Computed values

Al$_3$NiCu in P3m1, #156
functional: PET-OMat-S (machine-learned potential)
isotropic shear modulus μ (Hill approximation): 78.50 GPa
Young's modulus (Voigt–Reuss–Hill average): 193.3 GPa
single-crystal elastic constant C11: 221.8 GPa
single-crystal elastic constant C12: 77.10 GPa
single-crystal elastic constant C13: 51.64 GPa
single-crystal elastic constant C33: 274.4 GPa

NiTa$_2$P in Amm2, #38
functional: r2SCAN meta-GGA
V/N: 14.2 A^3/atom

SnW$_4$B$_2$ in I4/mcm, #140
functional: r2SCAN meta-GGA
V/N: 14.9 A^3/atom

HgMg$_2$F$_6$ in C2/m, #12
functional: HSE06 hybrid DFT
calculated band gap: 4.65 eV

PdCs$_2$I$_4$Br$_2$ in I4/mmm, #139
functional: r²SCAN+rVV10
mass per unit volume: 5.10 g/cm3
energy above the convex hull of competing phases: 12 meV/atom
E$_{coh}$: 2.66 eV atom⁻¹

NiBaNaH$_3$ in P6$_3$/mmc, #194
functional: r2SCAN meta-GGA
V/N: 14.4 A^3/atom

Pb$_2$Si in Fm$\bar{3}$m, #225
functional: DFT (PBE)
calculated band gap: 0.00 eV

Mo$_4$TaTi$_2$ in R$\bar{3}$m, #166
functional: r2SCAN meta-GGA
ΔH$_f$: -0.15 eV atom⁻¹

ScAgS$_2$ in Fd$\bar{3}$m, #227
functional: r²SCAN+rVV10
ΔH$_f$: -1.41 eV atom⁻¹

rocksalt BaSe in Fm$\bar{3}$m, #225, -2% biaxial strain in the (001) plane
functional: DFT (PBEsol)
V/N: 34.1 A^3/atom
observed: unstrained BaSe (Fm-3m): volume 35.94 Å³/atom (diffraction)

ordered GeS$_{0.5}$Te$_{0.5}$ in R3m, #160, +1% biaxial strain in the (0001) plane, other dimensions held
functional: DFT-LDA
hole effective mass (harmonic mean over directions): 0.249 mₑ

ThHfO4 in C2/c
functional: r2SCAN meta-GGA
ΔH$_f$: -3.95 eV atom⁻¹

CdSb$_8$As in R3m, #160
functional: r²SCAN+rVV10, for the best-conducting or the mean polarisation
lowest plasmon energy for the electric field along the most conductive direction or averaged over directions: 15.42 eV

Li$_2$HF$_3$ in P$\bar{6}$m2, #187
functional: DFT (PBE)
V/N: 8.6 A^3/atom

V$_2$O$_5$ in I4/m, #87, no spin
functional: r2SCAN meta-GGA
ΔH$_f$: -2.43 eV atom⁻¹
observed: V2O5 (orthorhombic, Pmmn): formation enthalpy -1558 kJ/mol, or -2.307 eV/atom (298 K)

Si2H6S in I41md
functional: r²SCAN+D4
V/N: 28.8 A^3/atom
observed: Si2H6S (Pbcn): volume 14.48 Å³/atom (diffraction)

D022 Al$_3$V, Ge-for-Al substitution (Ge$_{Al}$) (site 2 of 2), 1 in 27
functional: DFT (PBE)
unit cell dimension a: 3.775 Å
cell length c: 8.303 Å
mean dopant-site bond length (CN = 12): 2.769 Å
relative change in volume per atom: -0.087 %

MoWN in I$\bar{4}$m2, #119
functional: DFT (PBEsol)
ΔH$_f$: -0.32 eV atom⁻¹

hcp Y in P6$_3$/mmc, #194
functional: AM05
V/N: 31.7 A^3/atom
observed: volume 33.79 Å³/atom (diffraction)

Al$_2$ZnS$_4$ in I$\bar{4}$2m, #121
functional: PBEsol, at 300 K with vibrations
atomic volume at 300 K with phonon contributions (PBEsol): 20.39 A^3/atom
observed: Al2ZnS4 (Fd-3m): volume 17.88 Å³/atom (diffraction)

VRhO$_4$ in P2$_1$/c, #14
functional: HSE06 hybrid DFT
calculated minimum vertical gap between the valence and conduction bands: 0.51 eV

TiNiCdTe$_4$, neutral Cd vacancy (V$_{Cd}$) in a sheet, 28-atom cell, from the pure elements
functional: PET-OMat-S (machine-learned potential)
ΔE$_f$: 0.45 eV

Li2O in Fm-3m, at 4 GPa
functional: DFT (PBEsol)
remark: without LO-TO splitting
top zone-centre optical mode: 563 cm-1
observed: Li2O (antifluorite, Fm-3m) at ambient pressure: highest zone-centre phonon 520 cm⁻¹ (powder, Raman spectroscopy)

IrNa$_2$O$_4$ in C2/c, #15
functional: r2SCAN meta-GGA
magnetization M: 0.00 μ_B/atom

AlKO$_2$ in P4$_1$2$_1$2, #92
functional: r2SCAN meta-GGA
mass per unit volume: 2.79 g/cm3
E$_{coh}$: 5.33 eV atom⁻¹

cubic ZnTe, +3% biaxial strain in the (001) plane
functional: DFT (PBEsol)
calculated minimum direct band gap: 0.994 eV
observed: unstrained ZnTe (cubic, F-43m): band gap 2.26 eV (300 K)

Mn$_3$ZnCa$_2$N$_4$ in P3m1, #156
functional: r²SCAN+rVV10
ΔH$_f$: -0.72 eV atom⁻¹

SnBa$_3$Si$_2$O$_9$ in C2/c, #15, gap: G0W0
functional: the Bethe-Salpeter equation (on r²SCAN's bands, from G0W0's gap)
calculated excitation energy of the lowest bright exciton (using the G0W0 quasiparticle gap): 5.01 eV

LiBaCd3P3 in R3m
functional: r²SCAN+rVV10
ΔH$_f$: -0.67 eV atom⁻¹

rocksalt LiCl, at 5 GPa
functional: DFT (PBE)
remark: without LO-TO splitting
top zone-centre optical mode: 252 cm-1
observed: LiCl (Fm-3m): highest zone-centre phonon 201 cm⁻¹ (film, far-infrared transmission)

RbPdF3 in Pm-3m
functional: r2SCAN meta-GGA
calculated minimum vertical gap between the valence and conduction bands: 2.16 eV

PbHg$_3$Mg$_4$ in Im$\bar{3}$m, #229
functional: PBEsol with the coupling to phonons
Sommerfeld constant γ: 11.10 mJ/(mol K²)